DFT-r2SCAN gives La8NiSn2 (C2/m) an energy above the convex hull of 34 meV atom⁻¹, an energy of cohesion of 4.31 eV/atom, a DOS at E$_F$ of 0.84 per eV per atom, a γ$_{band}$ of 21.8 mJ/(mol K²), a calculated density of 6.81 g/cc and a ΔE$_f$ with SOC of -0.435 eV/atom.

DFT-r2SCAN predicts that RhP (rhodium monophosphide) (Pnma) has an energy above the convex hull of 104 meV atom⁻¹, an energy of cohesion of 5.10 eV/atom, a DOS at E$_F$ of 0.41 per eV per atom, a γ$_{band}$ of 1.92 mJ/(mol K²) and a calculated density of 7.98 g/cc.

DFT-r2SCAN predicts that PdY$_2$BaO$_5$ (P4/mbm) has a 300 K volume of 14.06 A^3/atom, a density ρ at T = 300 K of 6.58 g/cc, a static bulk modulus B$_0$ of 146 GPa, a bulk modulus B at 0 K of 142 GPa, a bulk modulus B at 300 K of 139 GPa and a constant-pressure heat capacity at 300 K of 191.7 J/(mol K). When PdY2BaO5 (P4/mbm) is measured, the volume is 13.78 Å³/atom (diffraction).

DFT-r2SCAN predicts that Sc2Pd4CuSn (R-3m) has an energy above the convex hull of 54 meV atom⁻¹, an energy of cohesion of 4.70 eV/atom, a DOS at E$_F$ of 0.42 per eV per atom, a γ$_{band}$ of 7.84 mJ/(mol K²), a calculated density of 8.83 g/cc and a ΔE$_f$ with SOC of -0.749 eV/atom.

r2SCAN+U gives Fe$_2$(SO$_4$)$_3$ (ferric sulphate) (R-3) a S$_{vib}$(50 K) of 20 J/(mol K), a S$_{vib}$(100 K) of 75 J/(mol K), a S$_{vib}$(200 K) of 187 J/(mol K), a S$_{vib}$(298 K) of 284 J/(mol K), a S$_{vib}$(600 K) of 507 J/(mol K) and a S$_{vib}$(1000 K) of 700 J/(mol K). Experimentally, Fe2(SO4)3 (R-3) has a standard entropy of 307.5 J/(mol K) (298.15 K).

PBEsol+DMFT predicts that Ti6IrCo (I4/mmm) has a γ$_{el}$ of 38.616 mJ/(mol K²).

PBEsol+DMFT gives VO$_2$ (vanadium(IV) oxide) (P6$_3$/mmc) a γ$_{el}$ of 19.143 mJ/(mol K²).

DFT-r2SCAN gives Ni$_4$Hf$_2$ScGe$_4$ (Immm) an energy above the convex hull of 0.0 meV atom⁻¹, an energy of cohesion of 5.35 eV/atom, a DOS at E$_F$ of 0.54 per eV per atom, a γ$_{band}$ of 13.9 mJ/(mol K²), a calculated density of 9.47 g/cc and a ΔE$_f$ with SOC of -0.728 eV/atom.

r2SCAN+U gives CuPd3O6 (Cmmm) an energy above the convex hull of 0.0 meV atom⁻¹, a DOS at E$_F$ of 0.03 per eV per atom, a γ$_{band}$ of 0.8 mJ/(mol K²) and a calculated density of 7.27 g/cc.

DFT-r2SCAN predicts that Rh3Ir4 (I4/mmm) has an energy above the convex hull of 9 meV atom⁻¹, an energy of cohesion of 6.42 eV/atom, a DOS at E$_F$ of 0.93 per eV per atom, a γ$_{band}$ of 15.26 mJ/(mol K²), a calculated density of 18.26 g/cc and a ΔE$_f$ with SOC of -0.025 eV/atom.

r2SCAN+rVV10 predicts that Tm$_2$BaS$_4$ (Pnma) has a S$_{vib}$(50 K) of 25.9 J/(mol K), a S$_{vib}$(100 K) of 79.1 J/(mol K), a S$_{vib}$(200 K) of 169.4 J/(mol K), a S$_{vib}$(298 K) of 231.7 J/(mol K), a S$_{vib}$(600 K) of 349.3 J/(mol K) and a S$_{vib}$(1000 K) of 437.5 J/(mol K).

PBEsol+DMFT predicts that Fe$_3$VTa$_2$ (R-3m) has a γ$_{el}$ of 41.934 mJ/(mol K²).

DFT-PBEsol predicts that GaCoGe (F-43m) has a lowest optical-branch frequency at the BZ center (negative for an imaginary mode) of 184.5 cm^-1, a directionally averaged linear coefficient of thermal expansion (CTE) at 300 K of 12.91 ×10⁻⁶ K⁻¹, a Grüneisen γ(300 K) of 1.957, a heat capacity at 300 K under constant pressure of 73.59 J/(mol K) and a S(298.15 K) of 101.79 J/(mol K).

PBEsol+DMFT predicts that AlMn$_3$V$_2$ (Cmmm) ([100] axis strained uniaxially by +0.8%) has a γ$_{el}$ of 48.294 mJ/(mol K²).

PBEsol+DMFT gives CoYSb$_2$ (P4/nmm) a γ$_{el}$ of 20.248 mJ/(mol K²).

r2SCAN+rVV10 predicts that N$_2$H$_8$S$_2$O$_8$ (P2$_1$/c) has a heat capacity at 50 K and constant volume of 54 J/(mol K), a heat capacity at 100 K and constant volume of 118 J/(mol K), a heat capacity at 200 K and constant volume of 198 J/(mol K), a heat capacity at 298 K and constant volume of 246 J/(mol K), a heat capacity at 600 K and constant volume of 336 J/(mol K) and a heat capacity at 1000 K and constant volume of 398 J/(mol K).

DFT-r2SCAN gives TaFeSi (Pnma) an energy above the convex hull of 0.0 meV atom⁻¹, an energy of cohesion of 6.29 eV/atom, a DOS at E$_F$ of 0.57 per eV per atom, a γ$_{band}$ of 4.02 mJ/(mol K²), a calculated density of 10.75 g/cc and a ΔE$_f$ with SOC of -0.528 eV/atom.

DFT-r2SCAN gives Ni5Sb2 with Au on 6 of 20 Ni sites (remark: it fails the test of stability) a relative volume change upon formation from the pure elements of -14.78 %, an enthalpy of formation from the elements of -0.0446 eV/atom and a formation energy relative to competing phases of 0.1012 eV/atom.

PBEsol+DMFT gives Al$_4$FeMn (P4/mmm) a γ$_{el}$ of 32.592 mJ/(mol K²).

DFT-r2SCAN predicts that Zr4In2CN (P-3m1) has an energy above the convex hull of 0.0 meV atom⁻¹, an energy of cohesion of 6.02 eV/atom, a DOS at E$_F$ of 0.34 per eV per atom, a γ$_{band}$ of 6.48 mJ/(mol K²) and a calculated density of 7.17 g/cc.

DFT-r2SCAN gives RuLa$_4$Si (C2/c) an energy above the convex hull of 61 meV atom⁻¹, an energy of cohesion of 4.88 eV/atom, a DOS at E$_F$ of 0.70 per eV per atom, a γ$_{band}$ of 9.84 mJ/(mol K²) and a calculated density of 6.45 g/cc.

DFT-r2SCAN predicts that K$_3$TaF$_8$ (potassium octafluorotantalate(V)) (P6$_3$mc) has a heat capacity at 50 K and constant volume of 74 J/(mol K), a heat capacity at 100 K and constant volume of 148 J/(mol K), a heat capacity at 200 K and constant volume of 224 J/(mol K), a heat capacity at 298 K and constant volume of 258 J/(mol K), a heat capacity at 600 K and constant volume of 287 J/(mol K) and a heat capacity at 1000 K and constant volume of 295 J/(mol K).

r2SCAN, harmonic predicts that Rh3B2 (R-3c) has an edge wavenumber ratio ν$_{high}$/ν$_{low}$ for the first gap in the r2SCAN lattice vibration spectrum (1 in the absence of a gap) of 1.94, a vibrational zero-point energy at the r²SCAN level of 56.6 meV atom⁻¹ and a r2SCAN vibrational entropy at 298 K of 121.5 J/(mol K).

DFT-r2SCAN gives Y3Mg (P4/mmm) an energy above the convex hull of 31 meV atom⁻¹, an energy of cohesion of 3.54 eV/atom, a DOS at E$_F$ of 0.99 per eV per atom, a γ$_{band}$ of 9.32 mJ/(mol K²) and a calculated density of 3.92 g/cc.